Calculated properties

- PdAuBi2 in P-3m1: PBEsol with the coupling to phonons Sommerfeld constant γ 5.97 mJ/(mol K²)
- GaN₃ScY in P3m1, (0001) biaxial strain, ε = -0.75%: LDA electron effective mass m* 0.35 m_0
- Fe₃O₄ in P4₁: r2SCAN+U V/N 11 Å^3/atom [expt.: Fe3O4 (Fd-3m): volume = 10.57 Å³/atom (diffraction)]
- (010)-oriented AlGa₃N₄ surface in Cm, 4.7 Å thick film: r²SCAN (remark: doubtful: it includes the strain energy of another functional's geometry) surface energy σ 2.3 J/m2
- Fe₂Si₂U in I4/mmm: r²SCAN calculated density 8.63 g cm⁻³, signed distance to the hull of all other phases (positive above) -50 meV/atom, cohesive energy of the solid 5.25 eV/atom, total density of states (TDOS) at EF 0.48 per eV per atom
- As₈O₁₁ in P1: r²SCAN calculated density 3.91 g cm⁻³, signed distance to the hull of all other phases (positive above) 47 meV/atom
- AgSeTl in P4/nmm: r2SCAN+rVV10 V/N 25 Å^3/atom [expt.: AgSeTl (Pnma): volume = 25.11 Å³/atom (diffraction)]
- Br₃CaK in Pm-3m: r²SCAN enthalpy of formation -2.1 eV/atom
- Lu3Pu2B4 in P-3m1: PBE maximum atomic magnetic moment μ_max 4.84 μ_B, μ0M 0.00 T, absolute spin polarisation at the Fermi level 0.0 %, energy by which FM order is favored over the best competing order -158 meV per magnetic atom
- CN₂VZr₂ in I4mm: PBEsol (remark: doubtful) minimum optical phonon frequency ω_min at the Γ point (imaginary modes negative) 69.65 1/cm
- NaCl-type BaSe, (001) biaxial strain, ε = +1%: SCAN V/N 37 Å^3/atom [expt.: unstrained BaSe (Fm-3m): volume = 35.94 Å³/atom (diffraction)]
- C₄CuN₃ in Ima2: an optimally tuned hybrid (PBE-based) tuned percentage of short-range HF exchange 27.2 %, Wannier function spread (tuning orbital) 1.88 Å²